Experimentally, La2Zr2O7 (Fd-3m) has a thermal conductivity of 1.55 W/(m K) (pyrochlore, approximate, at elevated temperature up to about 800 C). According to r2SCAN, La2Zr2O7 (Fd-3m) has an a-axis lattice thermal conductivity at 300 K (r2SCAN, phonon BTE) of 2.35 W m⁻¹ K⁻¹, a phonon thermal conductivity along b at 300 K from r²SCAN Boltzmann transport calculations of 2.35 W m⁻¹ K⁻¹, a r2SCAN BTE lattice thermal conductivity along c at 300 K of 2.35 W m⁻¹ K⁻¹, a Λ at κ_cum/κL = 0.5 (r2SCAN phonon BTE, 300 K) of 16.2 nm, a Tr(κL)/3 of the isotopically pure material at 300 K (BTE, r2SCAN functional) of 2.35 W m⁻¹ K⁻¹ and a four-phonon contribution to the total scattering rate of heat-carrying phonons at 300 K (BTE, r2SCAN) of 14.0 %. According to r²SCAN+rVV10, HgGa₄As₄Se (R3m) has an a-axis lattice thermal conductivity at 300 K (r2SCAN, phonon BTE) of 5.18 W m⁻¹ K⁻¹, a phonon thermal conductivity along b at 300 K from r²SCAN Boltzmann transport calculations of 5.18 W m⁻¹ K⁻¹, a r2SCAN BTE lattice thermal conductivity along c at 300 K of 0.93 W m⁻¹ K⁻¹, a Λ at κ_cum/κL = 0.5 (r2SCAN phonon BTE, 300 K) of 18.4 nm, a Tr(κL)/3 of the isotopically pure material at 300 K (BTE, r2SCAN functional) of 3.82 W m⁻¹ K⁻¹ and a four-phonon contribution to the total scattering rate of heat-carrying phonons at 300 K (BTE, r2SCAN) of 20.1 %. In experiments on AlO(OH) (Pmn21), the thermal conductivity is 10.9 W/(m K) (polycrystal, 295 K, time-domain thermoreflectance). According to r2SCAN, aluminium oxide hydroxide (Pmn2₁) has an a-axis lattice thermal conductivity at 300 K (r2SCAN, phonon BTE) of 40.26 W m⁻¹ K⁻¹, a phonon thermal conductivity along b at 300 K from r²SCAN Boltzmann transport calculations of 22.58 W m⁻¹ K⁻¹, a r2SCAN BTE lattice thermal conductivity along c at 300 K of 24.92 W m⁻¹ K⁻¹, a Λ at κ_cum/κL = 0.5 (r2SCAN phonon BTE, 300 K) of 24.9 nm, a Tr(κL)/3 of the isotopically pure material at 300 K (BTE, r2SCAN functional) of 29.39 W m⁻¹ K⁻¹ and a four-phonon contribution to the total scattering rate of heat-carrying phonons at 300 K (BTE, r2SCAN) of 5.0 %. According to r²SCAN+rVV10, beta-sodium aluminum dioxide has an a-axis lattice thermal conductivity at 300 K (r2SCAN, phonon BTE) of 7.75 W m⁻¹ K⁻¹, a phonon thermal conductivity along b at 300 K from r²SCAN Boltzmann transport calculations of 11.38 W m⁻¹ K⁻¹, a r2SCAN BTE lattice thermal conductivity along c at 300 K of 8.99 W m⁻¹ K⁻¹, a Λ at κ_cum/κL = 0.5 (r2SCAN phonon BTE, 300 K) of 60.0 nm, a Tr(κL)/3 of the isotopically pure material at 300 K (BTE, r2SCAN functional) of 9.39 W m⁻¹ K⁻¹ and a four-phonon contribution to the total scattering rate of heat-carrying phonons at 300 K (BTE, r2SCAN) of 7.8 %. At the r2SCAN level, triclinic bismuth orthoniobate shows an a-axis lattice thermal conductivity at 300 K (r2SCAN, phonon BTE) of 2.01 W m⁻¹ K⁻¹, a phonon thermal conductivity along b at 300 K from r²SCAN Boltzmann transport calculations of 1.91 W m⁻¹ K⁻¹, a r2SCAN BTE lattice thermal conductivity along c at 300 K of 1.71 W m⁻¹ K⁻¹, a Λ at κ_cum/κL = 0.5 (r2SCAN phonon BTE, 300 K) of 14.0 nm, a Tr(κL)/3 of the isotopically pure material at 300 K (BTE, r2SCAN functional) of 1.87 W m⁻¹ K⁻¹ and a four-phonon contribution to the total scattering rate of heat-carrying phonons at 300 K (BTE, r2SCAN) of 12.0 %. At the r2SCAN level, Zn₂TeSe (R3m) shows an a-axis lattice thermal conductivity at 300 K (r2SCAN, phonon BTE) of 11.47 W m⁻¹ K⁻¹, a phonon thermal conductivity along b at 300 K from r²SCAN Boltzmann transport calculations of 11.47 W m⁻¹ K⁻¹, a r2SCAN BTE lattice thermal conductivity along c at 300 K of 10.92 W m⁻¹ K⁻¹, a Λ at κ_cum/κL = 0.5 (r2SCAN phonon BTE, 300 K) of 98.4 nm, a Tr(κL)/3 of the isotopically pure material at 300 K (BTE, r2SCAN functional) of 11.79 W m⁻¹ K⁻¹ and a four-phonon contribution to the total scattering rate of heat-carrying phonons at 300 K (BTE, r2SCAN) of 15.9 %. At the r²SCAN+rVV10 level, Sr3CeS7 (Imm2) shows an a-axis lattice thermal conductivity at 300 K (r2SCAN, phonon BTE) of 3.15 W m⁻¹ K⁻¹, a phonon thermal conductivity along b at 300 K from r²SCAN Boltzmann transport calculations of 2.76 W m⁻¹ K⁻¹, a r2SCAN BTE lattice thermal conductivity along c at 300 K of 2.31 W m⁻¹ K⁻¹, a Λ at κ_cum/κL = 0.5 (r2SCAN phonon BTE, 300 K) of 32.4 nm, a Tr(κL)/3 of the isotopically pure material at 300 K (BTE, r2SCAN functional) of 2.75 W m⁻¹ K⁻¹ and a four-phonon contribution to the total scattering rate of heat-carrying phonons at 300 K (BTE, r2SCAN) of 6.3 %. At the r2SCAN level, Na₄SnGe₂S₆ (C2) shows an a-axis lattice thermal conductivity at 300 K (r2SCAN, phonon BTE) of 0.69 W m⁻¹ K⁻¹, a phonon thermal conductivity along b at 300 K from r²SCAN Boltzmann transport calculations of 0.62 W m⁻¹ K⁻¹, a r2SCAN BTE lattice thermal conductivity along c at 300 K of 1.03 W m⁻¹ K⁻¹, a Λ at κ_cum/κL = 0.5 (r2SCAN phonon BTE, 300 K) of 8.3 nm, a Tr(κL)/3 of the isotopically pure material at 300 K (BTE, r2SCAN functional) of 0.77 W m⁻¹ K⁻¹ and a four-phonon contribution to the total scattering rate of heat-carrying phonons at 300 K (BTE, r2SCAN) of 15.1 %. According to r2SCAN, Pr₂SeS₂ (P3̄m1) has an a-axis lattice thermal conductivity at 300 K (r2SCAN, phonon BTE) of 1.93 W m⁻¹ K⁻¹, a phonon thermal conductivity along b at 300 K from r²SCAN Boltzmann transport calculations of 1.93 W m⁻¹ K⁻¹, a r2SCAN BTE lattice thermal conductivity along c at 300 K of 2.34 W m⁻¹ K⁻¹, a Λ at κ_cum/κL = 0.5 (r2SCAN phonon BTE, 300 K) of 15.5 nm, a Tr(κL)/3 of the isotopically pure material at 300 K (BTE, r2SCAN functional) of 2.08 W m⁻¹ K⁻¹ and a four-phonon contribution to the total scattering rate of heat-carrying phonons at 300 K (BTE, r2SCAN) of 8.9 %. At the r2SCAN level, Ga₂AlN₃ (Imm2) shows an a-axis lattice thermal conductivity at 300 K (r2SCAN, phonon BTE) of 149.62 W m⁻¹ K⁻¹, a phonon thermal conductivity along b at 300 K from r²SCAN Boltzmann transport calculations of 113.78 W m⁻¹ K⁻¹, a r2SCAN BTE lattice thermal conductivity along c at 300 K of 116.80 W m⁻¹ K⁻¹, a Λ at κ_cum/κL = 0.5 (r2SCAN phonon BTE, 300 K) of 376.0 nm, a Tr(κL)/3 of the isotopically pure material at 300 K (BTE, r2SCAN functional) of 136.72 W m⁻¹ K⁻¹ and a four-phonon contribution to the total scattering rate of heat-carrying phonons at 300 K (BTE, r2SCAN) of 2.0 %. According to r2SCAN, GaSiO₃ (P3̄1m) has an a-axis lattice thermal conductivity at 300 K (r2SCAN, phonon BTE) of 29.21 W m⁻¹ K⁻¹, a phonon thermal conductivity along b at 300 K from r²SCAN Boltzmann transport calculations of 29.21 W m⁻¹ K⁻¹, a r2SCAN BTE lattice thermal conductivity along c at 300 K of 28.95 W m⁻¹ K⁻¹, a Λ at κ_cum/κL = 0.5 (r2SCAN phonon BTE, 300 K) of 288.2 nm, a Tr(κL)/3 of the isotopically pure material at 300 K (BTE, r2SCAN functional) of 29.41 W m⁻¹ K⁻¹ and a four-phonon contribution to the total scattering rate of heat-carrying phonons at 300 K (BTE, r2SCAN) of 3.5 %. According to r2SCAN, pyrite-type plumbic oxide (Pa3̄) (remark: without scattering by electrons) has an a-axis lattice thermal conductivity at 300 K (r2SCAN, phonon BTE) of 4.78 W m⁻¹ K⁻¹, a phonon thermal conductivity along b at 300 K from r²SCAN Boltzmann transport calculations of 4.78 W m⁻¹ K⁻¹, a r2SCAN BTE lattice thermal conductivity along c at 300 K of 4.78 W m⁻¹ K⁻¹, a Tr(κL)/3 of the isotopically pure material at 300 K (BTE, r2SCAN functional) of 4.79 W m⁻¹ K⁻¹ and a lattice thermal conductivity along the most conductive direction at 300 K (BTE, r2SCAN) of 4.78 W m⁻¹ K⁻¹.